Calculated properties

Compound  Symmetry  System  Functional  Result  lab value
AlNbRu₂  P4/mmm  -  MACE-MPA-0 (machine-learned potential)  lowest ω_opt(Γ) (< 0 if imaginary) 151.8 cm^-1  -
MgTiS₃  R3̄  -  DFT (PBEsol)  calculated E_g (direct) 1.088 eV  -
K₂HgSiSe₄  I4̄2m  -  r²SCAN+rVV10  ρ 4.84 g/cm³; energy relative to the most stable decomposition products 0 meV atom⁻¹; cohesive energy (E_coh) 3.19 eV atom⁻¹  -
InGa3O6  R3  -1% biaxial strain in the (0001) plane  DFT (PBEsol)  calculated band gap 2.2 eV  In0.5Ga1.5O3 (alloy, monoclinic beta-Ga2O3 type (dominant), C2/m): band gap = 4.55 eV (film)
elpasolite cesium sodium yttrium fluoride  Fm3̄m  -  HSE06 hybrid DFT  calculated smallest direct gap 9.30 eV  -
RbBiCdTe3  Cmcm  -  HSE06 hybrid DFT  calculated smallest direct gap 1.49 eV  -
InGaS2  P-1  -  HSE06 hybrid DFT  calculated smallest direct gap 2.74 eV  -
HgSnBiSb  P3̄m1  -  r2SCAN meta-GGA  magnetic moment per atom 0.0 μB/atom  -
Ba₃AlGeF₅  R3̄m  -  r2SCAN meta-GGA  calculated smallest direct gap 0.05 eV  -
RbCdSb  P4/nmm  -  r²SCAN+rVV10  average volume per atom 34 Å^3/atom  -
Cs2KOsO6  Fmm2  -  r2SCAN meta-GGA  calculated smallest direct gap 1.47 eV  -
EuCuSeF  P4/nmm  -  r²SCAN+rVV10  ρ 7.50 g/cm³; cohesive energy (E_coh) 4.76 eV atom⁻¹  -
chalcopyrite copper aluminum ditelluride  -  (110) face, film 8.5 angstroms in thickness  DFT (PBEsol)  specific surface energy 0.4 J/m2  -
TeSe2  P-3m1  species: O2  r²SCAN+rVV10  negative of the reaction energy for O₂ uptake 3.32 eV per molecule; relative mass taken up as O₂ in the first step 11.2 %  -
Mg₂HgSb₂  P3m1  -  r²SCAN+rVV10  magnetic moment per atom 0.0 μB/atom  -
ZrWC2  P-6m2  -  DFT (PBEsol)  bulk modulus K 309 GPa  -